First-principles data

We ran QSGW on rhombohedral gallium aluminum antimonide GaAlSb2 (space group R3m) and found that its Eg^dir (QSGW) is 1.38 eV.

We ran r2SCAN on MgSiO3 (space group Pbcn) and found that its high-frequency dielectric constant ε∞ is 2.68, its ionic dielectric constant is 3.93, its refractive index is 1.64, its double refraction is 0.004, its reflectance in the transparent region below the gap is 0.058 and its electronic polarizability αe is 4.61 Å³ per formula unit. In experiments on it, the size of the birefringence is 0.01 (protoenstatite, at 589 nm). In experiments on MgSiO3 (Pbca), the electronic permittivity is 2.76 (along a, 60 K, polarised infrared reflectance). In experiments on MgSiO3 (clinoenstatite, P21/c), the refractive index is 1.654 (at 589 nm).

When 1T-PdS2 (space group P-3m1) is calculated with r2SCAN+rVV10, the unscreened Drude ħω_p is 2.35 eV, the absorptance averaged over the solar spectrum in the opaque limit is 41 %, the visible light transmittance of a 10 nm film is 16 %, the width of the hyperbolic frequency range is 0.00 eV and the absorptive part ε2 of the interband dielectric function averaged from 800 to 2500 nm is 33.

When rhombohedral Sb3Te2 (space group R-3m) is calculated with WC (remark: doubtful: it relaxed to a cell whose proportions differ from the given one's by over 8%), the mean atomic volume is 31.0 Å³/atom.

When cubic Sr2LaSbO6 (space group Fm-3m) is calculated with r2SCAN, the highest NQR transition frequency for O is 0.804 MHz.

When trigonal silicon diselenide (space group P-3m1) is calculated with LDA, the mean atomic volume is 20.6 Å³/atom. Experimentally, SiSe2 (Ibam) has a volume of 28.28 Å³/atom (diffraction).

When monoclinic KRbLaAsSe4 (space group P2/m) is calculated with r2SCAN, the mean atomic volume is 30.7 Å³/atom.

We ran PBEsol on In3AlP2Sb2 (space group Amm2) (-1% uniaxial strain along [100]) and found that its mean atomic volume is 28.2 Å³/atom.

When NaPd3P6 (space group C2/c) is calculated with PBEsol, the G-modulus is 53 GPa and the Young's modulus E is 137 GPa.

We ran r2SCAN0 on Lu2MgS4 thiospinel and found that its net magnetization is 0.00 μ_B/atom.

We ran r2SCAN on tetragonal copper indium oxide Cu2InO4 (space group I41/a) and found that its ΔHf is -1.10 eV per atom.

When HfAl4Si2C6 (space group P-3m1) is calculated with r2SCAN, the net magnetization is 0.00 μ_B/atom.